{"formula": "Ag2 Co1 Ti1", "sg": "P4mm, no. 99", "xc": "PET-OMat-S (machine-learned potential)", "minimum optical phonon frequency ω_min at the Γ point (imaginary modes negative) [1/cm]": 91.62}
{"formula": "L12 Ni3Ge", "sg": "Pm-3m", "case": "at 8 GPa", "xc": "SevenNet-0 (machine-learned potential)", "minimum optical phonon frequency ω_min at the Γ point (imaginary modes negative) [1/cm]": 148.6}
{"formula": "wurtzite ZnO", "sg": "P6_3mc, no. 186", "case": "+2.25% (0001) biaxial strain", "xc": "DFT-PBEsol", "minimum optical phonon frequency ω_min at the Γ point (imaginary modes negative) [1/cm]": 93.44, "lattice thermal conductivity at room temperature, averaged over x, y and z [W/(m·K)]": 43.87, "κL (⊥ c, 300 K) [W/(m·K)]": 43.56, "c-axis lattice thermal conductivity at room temperature [W/(m·K)]": 44.51, "average κL at room temperature (isotopically pure) [W/(m·K)]": 47.73, "experiment": "unstrained ZnO (P63mc): thermal conductivity 60 W/(m K) (300 K), thermal conductivity 54 W/(m K) (single crystal, along c, 300 K); unstrained ZnO (wurtzite, P63mc): thermal conductivity 60 W/(m K) (in the basal plane)"}
{"formula": "half-Heusler TiNiGe", "xc": "DFT (LDA)", "minimum optical phonon frequency ω_min at the Γ point (imaginary modes negative) [1/cm]": 253.6}
{"formula": "layered LiRhO2", "sg": "R-3m", "case": "-0.8% uniaxial strain along [11-20]", "xc": "DFT-PBEsol", "minimum optical phonon frequency ω_min at the Γ point (imaginary modes negative) [1/cm]": 136.3}
{"formula": "2H-SnS2", "sg": "P-3m1, no. 164", "xc": "PET-OMat-S+D3(BJ) (machine-learned potential)", "minimum optical phonon frequency ω_min at the Γ point (imaginary modes negative) [1/cm]": 199.8}
{"formula": "B1 Ga1 P2", "sg": "P3m1, no. 156", "xc": "SevenNet-l3i5 (machine-learned potential)", "minimum optical phonon frequency ω_min at the Γ point (imaginary modes negative) [1/cm]": 137.0}
{"formula": "rock-salt ZrN", "sg": "Fm-3m", "case": "-2% biaxial strain in the (001) plane", "xc": "DFT-r2SCAN", "minimum optical phonon frequency ω_min at the Γ point (imaginary modes negative) [1/cm]": 466.6, "ρab (phonon-limited, 300 K) [uOhm cm]": 11.76, "phonon resistivity ρph parallel to c at room temperature [uOhm cm]": 16.38, "λep": 0.822, "300 K electron mean free path [nm]": 5.259, "experiment": "unstrained ZrN (Fm-3m): electron–phonon coupling constant 0.67; unstrained ZrN (fcc, Fm-3m): resistivity 21 μΩ cm"}
{"formula": "cubic SrF2", "xc": "DFT (LDA)", "minimum optical phonon frequency ω_min at the Γ point (imaginary modes negative) [1/cm]": 240.4}
{"formula": "ordered TiPtGe0.5Si0.5", "sg": "P-4m2, no. 115", "case": "+6.75% [001]/[110] shear strain", "xc": "DFT-PBEsol", "minimum optical phonon frequency ω_min at the Γ point (imaginary modes negative) [1/cm]": 109.9, "lattice thermal conductivity at room temperature, averaged over x, y and z [W/(m·K)]": 23.02, "κL (⊥ c, 300 K) [W/(m·K)]": 23.24, "c-axis lattice thermal conductivity at room temperature [W/(m·K)]": 22.56, "average κL at room temperature (isotopically pure) [W/(m·K)]": 23.56}
{"formula": "fluorite-type PtAl2", "sg": "Fm-3m, no. 225", "case": "at 3 GPa", "xc": "AM05", "minimum optical phonon frequency ω_min at the Γ point (imaginary modes negative) [1/cm]": 253.9}
{"formula": "B1 In1 P2", "sg": "R3m, no. 160", "xc": "MACE-MPA-0 (machine-learned potential)", "minimum optical phonon frequency ω_min at the Γ point (imaginary modes negative) [1/cm]": 83.07}
{"formula": "Ni2 S2 Tl1", "sg": "I4/mmm, no. 139", "xc": "PET-OMAD-S (machine-learned potential)", "minimum optical phonon frequency ω_min at the Γ point (imaginary modes negative) [1/cm]": 35.68}
{"formula": "half-Heusler TiNiSi", "case": "at 5 GPa", "xc": "DFT-PBEsol", "minimum optical phonon frequency ω_min at the Γ point (imaginary modes negative) [1/cm]": 319.8, "lattice thermal conductivity at room temperature, averaged over x, y and z [W/(m·K)]": 41.88, "average κL at room temperature (isotopically pure) [W/(m·K)]": 47.72}
{"formula": "Ca1 S1 Se4", "sg": "Cmcm, no. 63", "xc": "DFT-PBEsol", "minimum optical phonon frequency ω_min at the Γ point (imaginary modes negative) [1/cm]": -25.53}
{"formula": "Ga2 N3 Y1", "sg": "I-4m2, no. 119", "xc": "PET-OMAD-S (machine-learned potential)", "minimum optical phonon frequency ω_min at the Γ point (imaginary modes negative) [1/cm]": 120.0}
{"formula": "C1 N1 Ti1 V1", "sg": "P3m1, no. 156", "xc": "DFT-r2SCAN", "minimum optical phonon frequency ω_min at the Γ point (imaginary modes negative) [1/cm]": 256.5, "ρab (phonon-limited, 300 K) [uOhm cm]": 37.69, "phonon resistivity ρph parallel to c at room temperature [uOhm cm]": 19.52, "λep": 0.293, "300 K electron mean free path [nm]": 8.967}
{"formula": "Ba2 La1 O6 Sb1", "sg": "R-3, no. 148", "xc": "DFT-PBEsol", "minimum optical phonon frequency ω_min at the Γ point (imaginary modes negative) [1/cm]": 34.40}
{"formula": "Ba1 Hg1 O2", "sg": "R-3m, no. 166", "xc": "SevenNet-l3i5 (machine-learned potential)", "minimum optical phonon frequency ω_min at the Γ point (imaginary modes negative) [1/cm]": 71.70}
{"formula": "Al2 In1 P3", "sg": "I-4m2, no. 119", "xc": "DFT-PBEsol", "minimum optical phonon frequency ω_min at the Γ point (imaginary modes negative) [1/cm]": 84.59, "lattice thermal conductivity at room temperature, averaged over x, y and z [W/(m·K)]": 28.98, "κL (⊥ c, 300 K) [W/(m·K)]": 34.01, "average κL at room temperature (isotopically pure) [W/(m·K)]": 29.04}
{"formula": "Cs2AgSbCl6 double perovskite", "sg": "Fm-3m, no. 225", "xc": "DFT-PBEsol", "minimum optical phonon frequency ω_min at the Γ point (imaginary modes negative) [1/cm]": 20.21, "direction-averaged optical dielectric constant": 4.859, "n_avg (long-wavelength limit, mean over directions)": 2.204, "Δn (ne − no)": 0.000}
{"formula": "C1 Hf1 N1 Ta1", "sg": "P4/mmm, no. 123", "xc": "DFT-PBEsol", "minimum optical phonon frequency ω_min at the Γ point (imaginary modes negative) [1/cm]": 147.0}
{"formula": "Al3 Co1", "sg": "P4/mmm, no. 123", "xc": "EAM (force field)", "minimum optical phonon frequency ω_min at the Γ point (imaginary modes negative) [1/cm]": 134.4}
{"formula": "C1 Hf2 N2 Zr1", "sg": "P-3m1, no. 164", "xc": "PET-OMat-S (machine-learned potential)", "minimum optical phonon frequency ω_min at the Γ point (imaginary modes negative) [1/cm]": 109.9}